DFT results

InPuSnCl<sub>6</sub> (indium plutonium tin chloride) in P4<sub>2</sub>nm, tetragonal | r²SCAN+U | valence band edge splitting ΔE<sub>v</sub> between spin channels 0.23 eV | fully spin-polarised energy range at the bottom of the conduction band 1.48 eV
intermetallic PuCo<sub>2</sub> in Fd-3m, cubic, Ru<sub>Co</sub>, 1 in 16 | DFT-LDA (remark: doubtful) | DOS within ~0.4 eV of E<sub>F</sub> 2.328 states/eV per atom | spin polarisation of the electronic states near the Fermi level 68.10 % | net μ<sub>spin</sub> per cell 27.43 Bohr magnetons | maximum site-projected spin moment 4.341 Bohr magnetons
MnFe<sub>3</sub>Si<sub>4</sub> (manganese iron silicide) in R3, rhombohedral | DFT (r2SCAN) | compression modulus 210 GPa
Ag(111) on LiF(110) (rock salt structure) | r²SCAN+rVV10 | interface distance d<sub>int</sub> 2.65 angstrom
Hf<sub>5</sub>Al<sub>2</sub>N<sub>3</sub> (hafnium aluminum nitride) in R-3m, rhombohedral, +1% uniaxial strain along [11-20] | DFT (PBEsol) | volume 14.7 Å3/atom
La2Sc2Si2O in I4/mmm | DFT (r2SCAN) | d(log moment)/d(log volume) 1.04 | hydrostatic bulk modulus 81.0 GPa
a-As<sub>15</sub>Se<sub>12.8</sub>Si<sub>14</sub>Te<sub>58.2</sub> | r²SCAN+D3 (remark: a learned potential made the glass) | formation energy per atom 0.00584 eV/atom
SnS in P4/nmm | hybrid DFT (HSE06) | theoretical minimum vertical gap between the valence and conduction bands 1.11 eV | theoretical fundamental gap including spin–orbit effects 1.05 eV | theoretical lowest direct energy gap with spin–orbit effects 1.11 eV [measured: SnS (orthorhombic layered, Pnma): band gap 1.15 eV (80 K, optical absorption); SnS (orthorhombic puckered-layer (Pmcn), Pnma): smallest direct gap 1.28 eV (300 K, polarized reflection/transmission)]
monolayer WSi<sub>2</sub>N<sub>4</sub> contacted by ZrTe<sub>2</sub> | r²SCAN+rVV10 with HSE06 band edges (remark: this method failed a lab check: a barrier's change between two contacts, against spectra) | electron Schottky barrier 1.987 eV | hole Schottky barrier 0.707 eV
Ca2Ni4GaAs3 in P-4m2 | DFT (r2SCAN) | wavelength of the dip in reflectivity 400 nm | reflectivity at the bottom of the spectral dip 28 %
intermetallic Y<sub>3</sub>Pt<sub>5</sub>Cu<sub>2</sub> in P4/mbm, tetragonal | DFT (r2SCAN) | Y 4d PDOS at E<sub>F</sub> (states/eV/Y atom) 0.45 | Pt 5d PDOS at E<sub>F</sub> (states/eV/Pt atom) 0.19 | Cu 3d PDOS at E<sub>F</sub> (states/eV/Cu atom) 0.11
Sc<sub>4</sub>Sb<sub>2</sub>PSe in P2/m, monoclinic | DFT (r2SCAN) | average QTAIM atomic volume of Sc 11.6 Å³ | average QTAIM atomic volume of Sb 36.1 Å³ | average QTAIM atomic volume of P 29.9 Å³ | average QTAIM atomic volume of Se 30.1 Å³